Simulation summary

Within r2SCAN meta-GGA, Pt2Ga is found to have a volume change relative to the constituent elements of -10.1 %, an enthalpy of formation from the elements of -165.9 kJ/mol, an E$_{hull}$ (compound itself excluded from the hull) of -6.3 kJ/mol, an E-modulus of 198 GPa, a K of 210 GPa and a shear modulus (μ) of 74 GPa.
MgTi$_2$Sn (P4/mmm, no. 123) was studied in r2SCAN meta-GGA, where its energy above hull (E$_{hull}$) equals 87 meV atom⁻¹, its atomisation energy per atom equals 3.79 eV atom⁻¹, its electronic DOS g(E$_F$) equals 0.61 per eV per atom, its unrenormalized Sommerfeld coefficient γ$_0$ equals 5.72 mJ/(mol K²), its mass density equals 5.19 g/cm3 and its E$_{form}$ (SOC) equals -0.207 eV atom⁻¹.
Ir$_3$Ni$_5$ (Cmmm, no. 65) was studied in PBEsol+DMFT, where its electronic specific-heat coefficient γ equals 29.928 mJ/(mol K²).
Within r2SCAN meta-GGA, ZnS (zinc sulfide) (P3m1, no. 156) is found to have an average atomic volume at 300 K of 19.73 Å^3/atom, a crystal density (300 K) of 4.10 g/cm3, a static bulk modulus B$_0$ of 78 GPa, a bulk modulus (0 K) of 77 GPa, a bulk modulus (300 K) of 76 GPa and a Cp at 300 K of 45.2 J/(mol K). In the lab, ZnS (10-layer polytype, P63mc) shows a volume of 19.76 Å³/atom (diffraction). In the lab, ZnS (phase not stated) shows a heat capacity of 45.8 J/(mol K). In the lab, ZnS (wurtzite, P63mc) shows a density of 4.09 g/cm³ (natural mineral). In the lab, ZnS (zincblende, F-43m) shows a bulk modulus of 77 GPa.
Within r2SCAN meta-GGA, Ni$_3$Pt$_4$Al (I4/mmm, no. 139) is found to have an energy above hull (E$_{hull}$) of 6 meV atom⁻¹, an atomisation energy per atom of 5.45 eV atom⁻¹, an electronic DOS g(E$_F$) of 0.79 per eV per atom, an unrenormalized Sommerfeld coefficient γ$_0$ of 14.88 mJ/(mol K²), a mass density of 15.29 g/cm3 and an E$_{form}$ (SOC) of -0.401 eV atom⁻¹.
Within PBEsol+DMFT, Zr$_3$VC$_2$N$_2$ (P$\bar{6}$m2, no. 187) is found to have an electronic specific-heat coefficient γ of 9.024 mJ/(mol K²).
La3Ir2In3 (C2/m) was studied in r2SCAN meta-GGA, where its energy above hull (E$_{hull}$) equals 24 meV atom⁻¹, its atomisation energy per atom equals 4.89 eV atom⁻¹, its electronic DOS g(E$_F$) equals 0.46 per eV per atom, its unrenormalized Sommerfeld coefficient γ$_0$ equals 8.72 mJ/(mol K²), its mass density equals 9.01 g/cm3 and its E$_{form}$ (SOC) equals -0.726 eV atom⁻¹.
Pd$_2$PtSb$_4$ (C2/m, no. 12) was studied in r2SCAN meta-GGA, where its energy above hull (E$_{hull}$) equals 84 meV atom⁻¹, its atomisation energy per atom equals 3.83 eV atom⁻¹, its electronic DOS g(E$_F$) equals 0.35 per eV per atom, its unrenormalized Sommerfeld coefficient γ$_0$ equals 5.81 mJ/(mol K²), its mass density equals 9.58 g/cm3 and its E$_{form}$ (SOC) equals -0.375 eV atom⁻¹.